Formula; Symmetry; Case; Theory; Result; measured
tetragonal MoB; I4₁/amd; -; DFT (r2SCAN); computed band gap 0.00 eV; band gap = 0 eV (α, metallic, no gap)
orthorhombic ordered GeSe₀.₇₅S₀.₂₅; Pmn2₁; -; r²SCANh; "computed least direct gap 1.39 eV; computed band gap with spin-orbit coupling 1.30 eV; density 5.01 g/cm³; energy above competing phases 123 meV/atom"; GeSe0.75S0.25 (alloy, Pnma): band gap = 1.27 eV (nanostructure, diffuse reflectance)
cubic Ba₂ScAuO₆; Fm3̄m; -; DFT (PBEsol); "lowest optical phonon at the zone centre (negative if imaginary) 102.0 cm⁻¹; mean electronic relative permittivity 6.460; long-wavelength refractive index (mean over directions) 2.542; birefringence (extraordinary less ordinary index) 0.000"; -
monoclinic Ca₂MnAl₂Si₃O₁₂(OH); P2₁/m; -; r²SCAN+U; formation energy -3.06 eV per atom; -
P63/mmc Ru(10-10) on Fm-3m HoS(100); -; -; r²SCAN+rVV10; "work of separation 2.63 J/m²; shortest distance across 2.54 Å; contact potential 2.39 eV"; -
monoclinic Cu₂ZnSnSe₃S; Cm; electron carriers; HSE06+SOC; "Seebeck coefficient at 600 K (doping 1e+18 per cm³) -316 μV/K; Seebeck coefficient at 600 K (doping 1e+19 per cm³) -148 μV/K; Seebeck coefficient at 600 K (doping 1e+20 per cm³) -89 μV/K"; -
monoclinic Mg₄W₂O₉; C2/c; -; r²SCAN+U; "elastic constant (C11) 261 GPa; elastic constant (C12) 125 GPa; elastic constant (C13) 93.8 GPa; elastic constant (C22) 292 GPa; elastic constant (C23) 90.2 GPa; elastic constant (C33) 254 GPa"; -
tetragonal HfZrIr₂As₂; P4̄m2; -; r²SCAN+rVV10; volume 18.8 Å³ per atom; -
monoclinic Cu₁₀Zn₄FeGe₅S₂₀; C2; -; DFT (r2SCAN); "elastic constant (C11) 131 GPa; elastic constant (C12) 68.1 GPa; elastic constant (C13) 49.7 GPa; elastic constant (C22) 113 GPa; elastic constant (C23) 69.6 GPa; elastic constant (C33) 131 GPa"; -
ZrVTe4; C2/m; -; r²SCAN+rVV10; "field gradient Vzz (Zr) -5.20 ×10²¹ V/m²; field gradient's asymmetry (Zr) 0.51; quadrupole coupling size (Zr) 22.1 MHz; highest NQR line (Zr) 6.34 MHz; field gradient Vzz (V) 3.07 ×10²¹ V/m²; field gradient's asymmetry (V) 0.82"; -
TiPt3Ga; C2/c; -; DFT (r2SCAN); "field gradient Vzz (Ti) -1.53 ×10²¹ V/m²; field gradient's asymmetry (Ti) 0.73; quadrupole coupling size (Ti) 9.13 MHz; highest NQR line (Ti) 1.84 MHz; field gradient Vzz (Ga) 1.93 ×10²¹ V/m²; field gradient's asymmetry (Ga) 0.71"; -
monoclinic GdO(OH); P2₁/m; -; PBEsol ΔSCF, scaled to measurement; estimated energy of Ce³⁺'s lowest 4f-5d absorption 3.24 eV; -